First-principles data

Calculations on trigonal As1 Mn2 Rh3 (P-3m1) with PET-OMat-S (machine-learned potential) yield an elastic stiffness coefficient c44 of 37.19 GPa, a Poisson's ratio (Hill) of 0.380, a longitudinal wave speed cL in a polycrystal of 4.765 km/s, an isotropic aggregate VS of 2.094 km/s and a Debye temperature (elastic) of 290.2 K.
Calculations on Lu(BH4)3 (Fm-3c) with r2SCAN shifted to the HSE06 gap yield a RI (long-wavelength limit) of 1.66, an electronic dielectric constant of 2.76, a n(589 nm) of 1.69, a reciprocal dispersive power of 36, a direct-transition absorption onset at α = 1 × 10⁴ cm⁻¹ of 6.03 eV and a theoretical energy difference ΔE (absorption onset minus band gap) of 0.00 eV.
Calculations on the 119Sn Mössbauer spectrum of In3Ga3Sn (R-3) with DFT-r2SCAN yield a δ(Sn) relative to CaSnO3 or SnO2 of 2.54 mm/s and a QS(Sn) of 0.06 mm/s.
With r2SCAN+rVV10 with HSE06 band edges, we obtain for Sb on Ge's site in chalcopyrite CdGeAs2 (I-42d) (in the growth that favours it most) a defect formation energy with EF halfway between the VBM and CBM of 0.58 eV.
With DFT-r2SCAN, we obtain for hexagonal In1 O19 Ta7 (P-6c2) (remark: signs depend on the cell's orientation) a piezoelectric stress constant (e22) of -0.24 C/m2.
Calculations on trigonal PdF2 (palladium(II) fluoride) (P3_121) with DFT-r2SCAN yield a me* (∥ ab) of 7.7 m₀ and an effective electron mass in the c direction of 1.5 m₀.
Calculations on cooperite (platinum monosulfide) ((110) plane strained biaxially by -2.4%) with M08-HX yield a theoretical lowest direct bandgap of 4.778 eV. Experimentally, unstrained PtS (P42/mmc) has an optical gap of 1.4 eV (at an unstated temperature, by diffuse reflectance).
Calculations on monoclinic Al2 Cu5 Zn2 (C2/m) with DFT-r2SCAN yield a Bader partial charge averaged over Cu sites of -0.56 e, a Bader partial charge averaged over Zn sites of -0.08 e and a Bader partial charge averaged over Al sites of 1.48 e.
Calculations on conduction electrons in hexagonal Ba1 Hf1 O9 Si3 (P-6c2) with r2SCAN + SOC yield a Seebeck coefficient at 900 K and a carrier concentration of 1e+18 cm⁻³ of -646 μV K⁻¹, a Seebeck coefficient at 900 K and a carrier concentration of 1e+19 cm⁻³ of -450 μV K⁻¹, a Seebeck coefficient at 900 K and a carrier concentration of 1e+20 cm⁻³ of -266 μV K⁻¹ and a Seebeck coefficient at 900 K and a carrier concentration of 1e+21 cm⁻³ of -128 μV K⁻¹.
Calculations on hexagonal Hf9 Mo4 S1 (P6_3/mmc) with DFT-r2SCAN yield a Hf 5d PDOS at EF (states/eV/Hf atom) of 0.71, a Mo 4d PDOS at EF (states/eV/Mo atom) of 0.54 and a S 3p PDOS at EF (states/eV/S atom) of 0.034.
Calculations on monoclinic C2H6Cd (P2_1/c) with r2SCAN+D3(BJ) yield a theoretical E_gap of 4.1 eV.
Calculations on low-temperature orthorhombic La2NiO4 with SOGGA (remark: doubtful: it includes the strain energy of another functional's geometry) yield a formation energy per atom of -2.6 eV/atom.